Simulation summary

Compound	Space group	System	Theory	Remark	Result	experiment
Li2TlAlS4	C2	-	GGA-PBEsol	-	cell volume per atom 22 Å³ per atom	-
Hf5TiC5	C2/m	-	r²SCAN	-	ρ × λ (worst axis) 27.7 ×10⁻¹⁶ Ω m²	-
YInSn	Cmcm	-	r²SCAN	-	interband ε2 at 0.5 eV 72; interband ε2 at 0.75 eV 46; interband ε2 at 1 eV 39; interband ε2 at 1.25 eV 29; interband ε2 at 1.5 eV 26; interband ε2 at 2 eV 19	-
MgCd5S2Te4	P3m1	at 3 GPa	HSE	-	calculated minimum direct band gap 1.118 eV	-
ScPdP	Pnma	(010) facet, 7.6 Å thick film	HSE	-	CBM depth below vacuum 3.6 eV	-
MgHf2N	R-3m	started as C2/m	r²SCAN	-	electronic density of states near the Fermi level (within about 0.2 eV) 0.508 states/eV per atom; mean Fermi velocity ⟨vF⟩ 3.913 10⁵ m/s; ΔE (vs. R-3m phase) 0.00 meV per atom	-
Li2BaS2	I4/mmm	-	HSE	-	calculated smallest valence-to-conduction band separation at the same k-point 2.95 eV; calculated Eg^SOC 2.94 eV	-
La2O2Te	I4/mmm	-	DFT-LDA	-	cell volume per atom 21 Å³ per atom	volume = 22.13 Å³/atom (diffraction)
Ga5AlSn	P4/mmm	-	r²SCAN	-	average Bader volume of Ga 19.5 Å^3; average Bader volume of Al 13.6 Å^3; average Bader volume of Sn 27.6 Å^3	-
SnO	Pmn21	chlorine at the oxygen position, growth conditions giving the lowest defect formation energy	r2SCAN+rVV10 with HSE06 band edges	further charges may be stable	formation energy E_f of the defect with charge 0 for a Fermi level at the top of the valence band 1.75 eV; formation energy E_f of the defect with charge -1 for a Fermi level at the top of the valence band 3.29 eV	-
Sr2AgIn2	C2/m	-	r²SCAN	metallic, and in good metals electrons carry most of the heat	K/G 2.13; longitudinal sound velocity vL 3.28 km/s; transverse acoustic velocity 1.76 km/s; mean acoustic wave velocity 1.97 km/s; Debye characteristic temperature 187 K; κph,min 0.38 W/(m·K)	-
NaBeAlTe3	Cc	(010) facet	r2SCAN+rVV10	-	surface ionization potential 5.5 eV	-
amorphous As28Se72	-	-	r2SCAN with HSE06's shift	a learned potential made the glass	RI at 1550 nm 2.763	-
CuSc2(P2O7)2	P21/c	-	r2SCAN+U	-	EFG Vzz (Cu) -11.6 ×10²¹ V/m²; Cu-site field-gradient asymmetry parameter 0.06; Cu quadrupolar coupling constant CQ (absolute value) 61.5 MHz; highest NQR transition frequency for Cu 30.8 MHz; EFG Vzz (Sc) -2.12 ×10²¹ V/m²; Sc-site field-gradient asymmetry parameter 0.47	-
Sc6Rh5Zn	Immm	-	r²SCAN	-	elastic constant C44 55.5 GPa; elastic constant C55 37.9 GPa; elastic constant C66 55.1 GPa	-
Rb2NpF6	P-31m	-	r²SCAN	-	convex hull distance ΔE_hull 49 meV per atom; atomization energy per atom 4.82 eV atom⁻¹; theoretical density 4.40 g/cm3; energy of formation including the spin-orbit interaction -3.580 eV atom⁻¹	-
Sc4CS	C2/m	-	r²SCAN	-	magnetic moment 0.0 μB per atom	-
Y2MgNi2	Cmmm	-	r²SCAN	metallic, and in good metals electrons carry most of the heat	K/G 2.28; longitudinal sound velocity vL 4.52 km/s; transverse acoustic velocity 2.38 km/s; mean acoustic wave velocity 2.66 km/s; Debye characteristic temperature 288 K; κph,min 0.68 W/(m·K)	-
Na2Pd3O4	Immm	(011) surface, ending in half a plane of Pd over O, from the bulk band edges	HSE	-	surface ionization potential 4.6 eV	-
LiLaSn2	Cmcm	-	PBEsol+SOC	-	ρ (I ∥ a) at room temperature 38 μΩ cm; electrical resistivity along the b axis at room temperature 140 μΩ cm; c-axis resistivity at room temperature 37 μΩ cm	-
CdNiF4	-	(010)-oriented slab, thickness ≈ 10 Å, indexed as {110} in the underlying tetragonal cell, H substituted for the outermost F	r²SCAN	doubtful	CBM depth below vacuum 4.3 eV	-
CuNbO3	C2/m	(30-1) facet	r²SCAN	-	γ_surf 0.5 J m⁻²	-
TiVB4	P6/mmm	-	r2SCAN+SOC	-	E_f -0.9 eV atom⁻¹	-
CaPt2Ga2	I4/mmm	-	r²SCAN	-	interband ε2 at 0.5 eV 45; interband ε2 at 0.75 eV 49; interband ε2 at 1 eV 33; interband ε2 at 1.25 eV 29; interband ε2 at 1.5 eV 28; interband ε2 at 2 eV 14	-